DFT results

## RhGa3 in P42/mnm, with r2SCAN cell and atomic positions
RPA results
formation energy: -0.44 eV per atom
expt.: formation enthalpy -179 kJ/mol (by direct synthesis calorimetry)

## YZr2Cu in Immm
r2SCAN results
plasma frequency: 4.02 eV
rms Fermi velocity: 3.91 ×10⁵ m/s
resistivity times mean free path: 12.6 ×10⁻¹⁶ Ω m²
lowest plasma frequency: 3.16 eV
highest plasma frequency: 4.48 eV
resistivity times mean free path along best axis: 10.1 ×10⁻¹⁶ Ω m²

## melt-quenched amorphous Ti0.68Nb0.18Al0.14O2.02
r²SCAN+rVV10 results
remark: a learned potential made the glass; this method failed its lab check; its conductivities tend to be low
Allen-Feldman thermal conductivity (100 K): 0.502 W/(m K)
Allen-Feldman thermal conductivity (150 K): 0.741 W/(m K)
Allen-Feldman thermal conductivity (200 K): 0.916 W/(m K)
Allen-Feldman thermal conductivity (250 K): 1.04 W/(m K)
Allen-Feldman thermal conductivity (400 K): 1.25 W/(m K)
Allen-Feldman thermal conductivity (500 K): 1.32 W/(m K)

## LaYCu2O2Te2 in P4mm, mobile electrons
r²SCAN with spin–orbit coupling results
Seebeck coefficient at 300 K (doping 1e+18 per cm³): -558 μV/K
Seebeck coefficient at 300 K (doping 1e+19 per cm³): -360 μV/K
Seebeck coefficient at 300 K (doping 1e+20 per cm³): -167 μV/K
Seebeck coefficient at 300 K (doping 1e+21 per cm³): -44 μV/K